First-principles data

1. antiperovskite Ba3SnO (Pm-3m, no. 221): DFT-PBEsol V/N 31 Å^3/atom [experiment: volume = 32.34 Å³/atom (diffraction)]
2. rock-salt indium arsenide (Fm-3m, no. 225): isotropic Eliashberg theory in r²SCAN isotropic Eliashberg T_c (r2SCAN, SOC-corrected where applicable) 8.2 K
3. In3AlSb4 (P2/m, no. 10), +2.4% shear deformation between [100] and [010]: OFR2 density of states within about 0.2 eV of the Fermi energy 0.607 states/eV per atom
4. lanthanum-oxygen glass (40 at.% La and 60 at.% O), chlorine substituting for oxygen, site-averaged, E_F − E_VBM = 0, reservoirs: Cl2 molecules and O2 molecules: DFT-HSE06 (remark: this method failed its lab check; a learned potential made the glass; the carrier often lies away from the defect) formation energy of the defect with charge 0 2.62 eV, formation energy of the defect with charge -1 7.01 eV
5. BeZn3Te4 (P-43m, no. 215), +0.75% (111) biaxial strain: DFT-r2SCAN total (electronic + ionic) dielectric constant 10
6. Rb3Dy2ErO6 (C2/m, no. 12): r²SCAN shifted to the HSE06 gap (remark: 4f levels left out) threshold energy for direct absorption of 1 per micrometer 5.27 eV, calculated onset energy in excess of the band gap E_g 0.18 eV, threshold energy for direct absorption of 10 per micrometer 5.57 eV, linear absorption coefficient (direct transitions, 589 nm) 0.00 per μm, ideal solar conversion efficiency of a 0.5 micron thick PV cell without phonon-assisted absorption 0.0 %
7. La6Si2BiTe3 (C2/m, no. 12): r²SCAN+rVV10 La 5d PDOS at E_F (states/eV/La atom) 0.37, La 4f PDOS at E_F (states/eV/La atom) 0.041, Si 3p PDOS at E_F (states/eV/Si atom) 0.086, Bi 6s PDOS at E_F (states/eV/Bi atom) 0.001, Bi 6p PDOS at E_F (states/eV/Bi atom) 0.067, Te 5s PDOS at E_F (states/eV/Te atom) 0.001
8. BiAsTe3 (P21/m, no. 11): optB86b-vdW electron effective mass m* 0.16 m₀
9. CsAgYCl5 (C2/c, no. 15): r²SCAN+rVV10 centroid of the occupied Cl 3p PDOS (E_VBM = 0) -2.26 eV
10. Mg5HgSi (P4/mmm, no. 123): DFT-r2SCAN V/N 21 Å^3/atom
11. GaSiAsS (P3m1): r²SCAN+rVV10 F_vib(50 K) 44 meV atom⁻¹, F_vib(100 K) 41 meV atom⁻¹, F_vib(200 K) 26 meV atom⁻¹, F_vib(298 K) 2 meV atom⁻¹, F_vib(600 K) -113 meV atom⁻¹, F_vib(1000 K) -323 meV atom⁻¹
12. Sn2Si3C4Ge (I-4m2, no. 119): DFT-PBEsol frequency of the lowest Γ-point optical mode (negative values denote imaginary frequencies) 88.52 cm^-1